HSE06 gives Ba2Co3F10 in C2/m a calculated bandgap of 4.99 eV.

r2SCAN gives MnPdTe in Pnma a calculated bandgap of 0.00 eV.

HSE06 gives BaCaCoF6 in P-31c a calculated bandgap of 5.23 eV.

HSE06 predicts that SnMoS4 in Cm (on the lattice of SnMoSe4) has a calculated bandgap of 0.00 eV.

HSE06 gives zinc-blende GeSi in F-43m a calculated bandgap of 1.10 eV. Experimentally, Si0.5Ge0.5 (alloy, amorphous) has an optical gap of 1.45 eV (film, hydrogenated a-Si,Ge:H, about 50 at.% Ge, glow discharge, Tauc plot).

r²SCAN+rVV10 gives CsPd2AlGe in I4/mmm a calculated bandgap of 0.00 eV.

HSE06 gives ZrVO4 in Cmmm a calculated bandgap of 2.56 eV.

LAK predicts that rhombohedral BaTiO3 in R3m (-2.4% uniaxial strain along [1-100]) has a calculated bandgap of 2.75 eV. Measurements on unstrained BaTiO3 (tetragonal, P4mm) find a band gap of 3.3 eV.

HISS gives WPt2Cu in Cmmm a calculated bandgap of 0.00 eV.

GW (G0W0 from r²SCAN) predicts that La2S3 in Pnma has a calculated bandgap of 2.06 eV. As measured, La2S3 (phase not stated) has a band gap of 2.91 eV.

DD-r²SCANH with spin-orbit coupling predicts that Ba2ZnV2O8 in P21/c (structure relaxed at the r²SCAN level) has a calculated bandgap of 6.48 eV.

HSE06 gives Sr5CaAs4 in Immm a calculated bandgap of 0.14 eV.

LDA gives Mg3HgAu2 in P4/mmm a calculated bandgap of 0.00 eV.

HSE06 predicts that CsRbZnTe in F-43m has a calculated bandgap of 2.38 eV.

vdW-DF3-opt2 predicts that HfGe2 in I4/mmm has a calculated bandgap of 0.00 eV. Experimentally, HfGe2 (Cmcm) has a band gap of 0 eV (a metal, no gap).

HSE06 predicts that Bi3AuO6 in P2/m has a calculated bandgap of 2.37 eV.

r2SCAN gives Zr3Mn4Si4 in Immm a calculated bandgap of 0.00 eV.

DD-PBE0+SOC predicts that Sr2AsI in R-3m has a calculated bandgap of 2.45 eV.

HSE06 predicts that KZn2BO3Cl2 in R32 (+1.5% biaxial strain in the (0001) plane) has a calculated bandgap of 5.54 eV. In experiments on unstrained KZn2BO3Cl2 (R32), the optical gap is 6.39 eV (UV absorption).

LDA gives barium oxide (BaO) in F-43m a calculated bandgap of 2.16 eV. When BaO (rocksalt, Fm-3m) is measured, the band gap is 4.0 eV.

DD-r²SCANH gives BaO4I2 in Ccce a calculated bandgap of 3.10 eV.

HSE06 gives AgTlI2 in I4/mcm a calculated bandgap of 2.24 eV.

r²SCAN+D3(BJ) gives indium monotelluride (InTe) in R-3m (-0.8% equibiaxial strain in (0001)) a calculated bandgap of 0.69 eV. When unstrained InTe (I4/mcm) is measured, the band gap is 0.22 eV (polycrystal, optical absorption).

HSE06 gives Ca2GeTe3 in Immm a calculated bandgap of 1.59 eV.